{"compound": "monoclinic OsEuSr2O6", "space_group": "No. 14", "method": "HSE06 hybrid DFT", "computed energy band gap [eV]": 2.10}
{"compound": "orthorhombic Al2InP2Sb", "space_group": "No. 44", "method": "r2SCAN meta-GGA", "direction-averaged hole mass mh (harmonic mean) [m_0]": 0.326}
{"compound": "LaYMg3", "space_group": "Imma", "method": "r2SCAN meta-GGA", "N_5d(EF) of La in states/(eV·La atom)": 1.21, "N_4f(EF) of La in states/(eV·La atom)": 0.11, "N_4d(EF) of Y in states/(eV·Y atom)": 1.13}
{"compound": "tetragonal SnY2La", "space_group": "No. 123", "method": "r2SCAN meta-GGA", "electric field gradient Vzz at La [×10²¹ V/m²]": 7.73, "η of the EFG at La": 0.00, "La quadrupolar coupling constant CQ (absolute value) [MHz]": 38.5, "max. NQR freq. (La) [MHz]": 8.26, "electric field gradient Vzz at Y [×10²¹ V/m²]": 1.99, "η of the EFG at Y": 0.80}
{"compound": "orthorhombic Ca2GeO4", "space_group": "No. 74", "method": "r2SCAN meta-GGA", "bulk modulus B0 [GPa]": 126}
{"compound": "cubic CoV", "space_group": "No. 221", "method": "r2SCAN meta-GGA", "μ_0M_s [T]": 0.95, "spin polarization at the Fermi level [%]": 63}
{"compound": "cubic OsMo6Si", "space_group": "No. 200", "method": "r2SCAN meta-GGA", "ΔEf [eV/atom]": -0.13}
{"compound": "Ca4MgZn5", "space_group": "P4/mmm", "method": "r2SCAN meta-GGA", "mean Bader charge on calcium atoms [e]": 1.29, "mean Bader charge on magnesium atoms [e]": 1.44, "mean Bader charge on zinc atoms [e]": -1.32}
{"compound": "tetragonal Au2Pd5Mn", "space_group": "No. 139", "method": "r2SCAN meta-GGA", "N_3d(EF) of Mn in states/(eV·Mn atom)": 0.078, "N_4d(EF) of Pd in states/(eV·Pd atom)": 0.71, "N_5d(EF) of Au in states/(eV·Au atom)": 0.10}
{"compound": "orthorhombic PbSr2Ge2", "space_group": "No. 65", "method": "r2SCAN meta-GGA", "electric field gradient Vzz at Ge [×10²¹ V/m²]": -8.41, "η of the EFG at Ge": 0.14, "Ge quadrupolar coupling constant CQ (absolute value) [MHz]": 39.9, "max. NQR freq. (Ge) [MHz]": 6.64}
{"compound": "rhombohedral NpPmLi2O6", "space_group": "No. 148", "method": "r2SCAN shifted to the HSE06 gap", "remark": "4f levels left out", "lowest photon energy with direct absorption coefficient α_dir ≥ 1 μm⁻¹ [eV]": 3.21, "computed absorption onset relative to the band gap [eV]": 0.04, "lowest photon energy with direct absorption coefficient α_dir ≥ 10 μm⁻¹ [eV]": 4.19, "linear absorption coefficient (direct transitions, 589 nm) [per μm]": 0.00, "limiting efficiency of a 0.5-micrometre-thick solar cell based on the direct absorption spectrum [%]": 2.3}
{"compound": "P213 cobalt monosilicide (100) grown on Pm-3m strontium titanate (100)", "method": "r2SCAN+rVV10", "shortest interatomic distance across the interface [angstrom]": 1.70, "dipole potential step across the interface [eV]": 0.333}
{"compound": "tetragonal AlZn4Cu3La2", "space_group": "No. 115", "method": "r2SCAN meta-GGA", "N_5d(EF) of La in states/(eV·La atom)": 1.42, "N_4f(EF) of La in states/(eV·La atom)": 0.13, "N_3d(EF) of Cu in states/(eV·Cu atom)": 0.11, "N_3d(EF) of Zn in states/(eV·Zn atom)": 0.012, "N_3p(EF) of Al in states/(eV·Al atom)": 0.73}
{"compound": "Y8Ge3Se5", "space_group": "R-3m", "method": "DFT (PBEsol)", "ΔEf [eV/atom]": -1.60}
{"compound": "monoclinic RuAlCa2O6", "space_group": "No. 12", "method": "HSE06 hybrid DFT", "computed energy band gap [eV]": 2.51}
{"compound": "gamma′-AlNi3", "space_group": "No. 221", "method": "AM05", "density of states within about 0.2 eV of the Fermi energy [states/eV per atom]": 0.939, "⟨vF⟩ [10⁵ m/s]": 2.329, "spin polarization P close to the Fermi level [%]": -36.86, "maximum spin magnetic moment on a single atom [μB]": 0.240, "lab value": "ordered moment = 0.075 μB (cubic Cu3Au type (L1_2), for Ni, magnetisation)"}